With DFT-r2SCAN, we obtain for ScRhSn [P-62m] a principal component of the electric field gradient at the scandium site of 1.46 ×10²¹ V/m², a Sc quadrupolar asymmetry parameter ηQ of 0.26, an unsigned quadrupole coupling constant (QCC) of Sc of 7.75 MHz, a highest Sc NQR frequency of 1.65 MHz, a principal component of the electric field gradient at the tin site of 13.8 ×10²¹ V/m² and a Sn quadrupolar asymmetry parameter ηQ of 0.43.

Calculations on the SrZr₀.₅Sn₀.₅O₃–SrZrO₃ heterointerface grown on PbSnO₃(001) with a dielectric-dependent hybrid+SOC yield a VBO (first layer − the second layer) of -0.144 eV, a calculated band gap Eg of the first layer of 6.728 eV and a calculated band gap Eg of the second layer of 5.913 eV.

With r2SCAN+rVV10 with HSE06 band edges, we obtain for the cubic PtP₂(110)/tetragonal CuInSe₂(110) heterojunction a VBO (film − the substrate) of -0.0914 eV and a CBO (film − the substrate) of 0.924 eV.

With DFT-r2SCAN, we obtain for TlPaOS₂ [P4/mmm] an effective mass of electrons of 1.90 m₀.

Calculations on the (10-10) facet of Sc₃Rh₄Zn [R-3m] (5.1 Å slab) with DFT-HSE06 yield a work function Φ of 3.6 eV.

Calculations on GeClF [P1] with r2SCAN+rVV10 shifted to the HSE06 gap yield an optical absorption edge at 1 μm⁻¹ (direct transitions only) of 5.22 eV, a calculated onset energy in excess of the band gap Eg of 0.05 eV, an optical absorption edge at 10 μm⁻¹ (direct transitions only) of 5.28 eV, a 589 nm absorption coefficient due to k-conserving transitions of 0.00 per μm and a η_max of an ideal 0.5 μm thick solar cell (direct transitions only) of 0.0 %.

With r2SCAN+rVV10, we obtain for CaAs [P-62m] (at 300 K) a phonon frequency below which 50% of the heat is carried for a grain size of 100 nm of 77 1/cm and a phonon frequency below which 90% of the heat is carried for a grain size of 100 nm of 168 1/cm.

Calculations on Sr on Ag's site in CsAg5Te3 [P42/mnm] (site 4g at 0.18 0.82 0, in the growth that favours it most) with r2SCAN+rVV10 with HSE06 band edges yield a formation energy (charge +1, Fermi level at VBM) of 1.13 eV and a formation energy (charge 0, Fermi level at VBM) of 1.64 eV.

With DFT-r2SCAN, we obtain for Zn₄B₆O₁₂Te [I-43m] a NLO coefficient d_powder of 0.77 pm/V, a maximum SHG coefficient d for parallel pump and harmonic polarizations of 1.06 pm/V, a refractive index n of 1.872 and a Miller's ratio of 0.049 pm/V.

With DFT-HSE06, we obtain for Gd₂AsO₂ [I4/mmm] a magnetic moment of 2.8 Bohr magnetons per atom.

Calculations on SrSiN2 [Cmce] with DFT-r2SCAN yield an average volume per atom of 14 Å3/atom. As measured, SrSiN2 (P21/c) has a volume of 13.81 Å³/atom (diffraction).

With DFT-r2SCAN, we obtain for FeCo₃N [Pm-3m] a relative change in magnetic moment per unit volumetric strain, (dM/M)/(dV/V) of 0.43 and an incompressibility K of 232 GPa.

With DFT-HSE06, we obtain for ordered CuAlSe₁.₅S₀.₅ [C2] a calculated bandgap energy of 2.5 eV.

Calculations on ScVO₃ [Pnma] with DFT-r2SCAN yield a largest single-site spin moment (m_max) of 1.591 μ_B.

Calculations on Ba₂CaO₃ [C2/c] (under +3.6% shear between [001] and [010]) with DFT-PBEsol yield a lowest optical phonon frequency at Γ (imaginary shown as negative) of 42.51 1/cm, a ⟨ε∞⟩ of 4.072 and a static refractive index n(0) averaged over directions of 2.018.

Calculations on β-Na₃AlH₆ [Fm-3m] with DFT-HSE06 yield a calculated smallest valence-to-conduction band separation at the same k-point of 3.83 eV and a calculated energy gap including spin-orbit interaction of 3.55 eV.

With r2SCAN with HSE06 band edges, we obtain for Na-site Mg (Mg_Na) in Na₂Ba₂UO₂S₄ [P-1] (remark: further charges may be stable) a 300 K emission peak width (FWHM) for capture of a VBM hole by the 0 charge state of 0.42 eV.

With r2SCAN with HSE06 band edges, we obtain for O on N's site in YSc5N6 [C2/m] (site 4i at 0.26 0 0.74, in the growth that favours it most) (remark: further charges may be stable; Its formation energy is below zero at every Fermi level, so either the crystal takes up this defect in bulk, or a competing phase that would limit it isn't listed) a formation energy (charge +1, Fermi level at VBM) of -1.46 eV.

Calculations on K₃AuI₂ [I4/mmm] with rev-vdW-DF2 yield an effective mass of electrons of 0.63 m₀.

With DFT-r2SCAN, we obtain for the (11-20) surface of ZnTeF6 [R-3] (ending in 2 F over F) an isotropic part of the surface stress tensor (positive for tension) of 0.5 N/m.

Calculations on CsCoPdF6 [Imma] with DFT-HSE06 yield a maximum magnitude of the atomic-sphere moment μ(Co) of 2.62 μ_B and a maximum magnitude of the atomic-sphere moment μ(Pd) of 0.61 μ_B.

With DFT-r2SCAN, we obtain for Sr2ZnWO6 [P21/c] an optical dielectric constant of 4.40, an ionic part of the relative permittivity of 23.8, a refractive index n of 2.10, a n_max − n_min of 0.008, a below-gap reflectance of 0.125 and an electronic polarizability of 15.8 Å³ per formula unit.

Calculations on ordered CsMg₀.₅Zn₀.₅As₀.₇₅P₀.₂₅ [Fmm2] with DFT-r2SCAN yield an average volume per atom of 29 Å3/atom.

Calculations on Ir₄SiP [P4/mmm] with PBEsol+SOC yield an electron–phonon coupling constant λ of 0.40, a relative contribution of the three lowest phonon branches to λ of 27 %, a superconducting Tc of 0.32 K, a superconducting critical temperature Tc (anisotropic calculation) of 0.44 K, a McMillan Tc of 0.38 K and a superconducting transition temperature from the Allen–Dynes formula of 0.39 K.

Calculations on K₅OCl [C2/c] with r2SCAN+rVV10 yield a bulk resistivity times mean free path along the axis where the product is largest of 160 ×10⁻¹⁶ Ω m².

Calculations on a two-dimensional structure of InRhBr₆ [C2] (layer number N = 1) with rev-vdW-DF2 yield an energy of cleavage of 0.2 J m-2.

Calculations on AgAuZnGeTe₄ [I-4] (in the unit cell of AgAuCdGeTe₄) with DFT-r2SCAN yield a calculated bandgap energy of 0.0 eV.

With r2SCAN+rVV10, we obtain for In2GaAlSe6 [C2/c] a formation energy of -0.7 eV/atom.

With HSE06+SOC, we obtain for Na₂ZnGe [Cmcm] a S (undoped, τ ∝ 1/DOS, 300 K) of 41 μV/K, a S (undoped, τ ∝ 1/DOS, 600 K) of 32 μV/K and a S (undoped, τ ∝ 1/DOS, 900 K) of 20 μV/K.

Calculations on SnMo₃S₂Te₆ [P3m1] with rev-vdW-DF2 yield a formation energy of -0.3 eV/atom.

Calculations on Ba₂IrN [I-42d] with r2SCAN+rVV10 yield a principal component of the electric field gradient at the barium site of -24.7 ×10²¹ V/m², a Ba quadrupolar asymmetry parameter ηQ of 0.09, an unsigned quadrupole coupling constant (QCC) of Ba of 141 MHz, a highest Ba NQR frequency of 70.6 MHz, a principal component of the electric field gradient at the nitrogen site of -4.07 ×10²¹ V/m² and a N quadrupolar asymmetry parameter ηQ of 0.00.

With r2SCAN+U, we obtain for Li₄V(BO₃)₂ [Pnnm] a magnetic moment of 0.0 Bohr magnetons per atom.